Si3C2Sn (P3m1) (at 8 GPa) was studied in r2SCAN meta-GGA, where its volume equals 14.4 Å³ per atom.
Within r2SCAN meta-GGA, BaSnGe (P63/mmc) is found to have a volume of 31.9 Å³ per atom.
SnCd2GeP2As2 (C2) was studied in DFT (PBEsol), where its volume equals 24.9 Å³ per atom.
Within HSE06 hybrid DFT, Cu2BeGeSe4 (I-4) is found to have a volume of 20.4 Å³ per atom.
BiAlO3 (C2/m) was studied in DFT (PBEsol), where its volume equals 12.1 Å³ per atom.
La3SiN (Pnma) was studied in DFT (PBEsol), where its volume equals 24.1 Å³ per atom.
Within r2SCAN+D3(BJ), Cu2BaGeS3Se (P1) (+2% (100) biaxial strain) is found to have a volume of 23.0 Å³ per atom.
Within r2SCAN meta-GGA, Zn3Pt2Ca (P6/mmm) is found to have a volume of 17.4 Å³ per atom.
Within r2SCAN meta-GGA, K3Tb2YO6 (C2/m) is found to have a volume of 16.2 Å³ per atom.
Sc4C2SSe (P-6m2) was studied in r2SCAN meta-GGA, where its volume equals 15.9 Å³ per atom.
Within r2SCAN meta-GGA, NiSi3 (P2_1/m) is found to have a volume of 14.0 Å³ per atom.
Within DFT (PBEsol), Li2Ga (Cmcm) (-2% uniaxial strain along [010]) is found to have a volume of 14.8 Å³ per atom. In experiments on unstrained Li2Ga (Cmcm), the volume is 15.83 Å³/atom (diffraction).